First-principles data

Al$_2$CoLa$_5$ [Pbam] | DFT-r2SCAN | elastic shear modulus 13.9 GPa | Young's modulus of elasticity 37.4 GPa | Poisson's ratio 0.34 | theoretical density 5.60 g cm⁻³ | bulk modulus 37.9 GPa | universal elastic anisotropy (A$_U$) 2.2
FePd$_3$ [Pmmn] | DFT-r2SCAN | elastic shear modulus 49.1 GPa | Young's modulus of elasticity 135 GPa | Poisson's ratio 0.38 | theoretical density 10.8 g cm⁻³ | bulk modulus 184 GPa | universal elastic anisotropy (A$_U$) 0.55 [measured: FePd3 (atomically ordered cubic (Cu3Au type), Pm-3m): bulk modulus 183 GPa (high-pressure powder neutron diffraction)]
CoFeP$_2$Pd$_2$ [P-4m2] | DFT-r2SCAN | elastic shear modulus 64.8 GPa | Young's modulus of elasticity 175 GPa | Poisson's ratio 0.35 | theoretical density 8.61 g cm⁻³ | bulk modulus 191 GPa | universal elastic anisotropy (A$_U$) 1.2
GeMnTb [Pnma] | DFT-r2SCAN | elastic shear modulus 59.8 GPa | Young's modulus of elasticity 144 GPa | Poisson's ratio 0.21 | theoretical density 7.90 g cm⁻³ | bulk modulus 81.5 GPa | universal elastic anisotropy (A$_U$) 0.29